[PBEsol] YSc2InP (P4/mmm, no. 123): volume = 24.4 Å³/atom
[HSE06] MgGeO3 (R3, no. 146), -2.4% biaxial strain in the (0001) plane: calculated band gap = 4.93 eV; vs experimental value: unstrained MgGeO3 (Pbca): optical gap 5.68 eV (polycrystal, 295 K, diffuse reflectance)
[HSE06] Ba3CdTa2O9 (P-3m1): calculated band gap = 5.12 eV
[r²SCAN with hybrid band edges] amorphous HfTiO4 on 4H-SiC (remark: a learned potential made the glass): hole barrier = 1.997 eV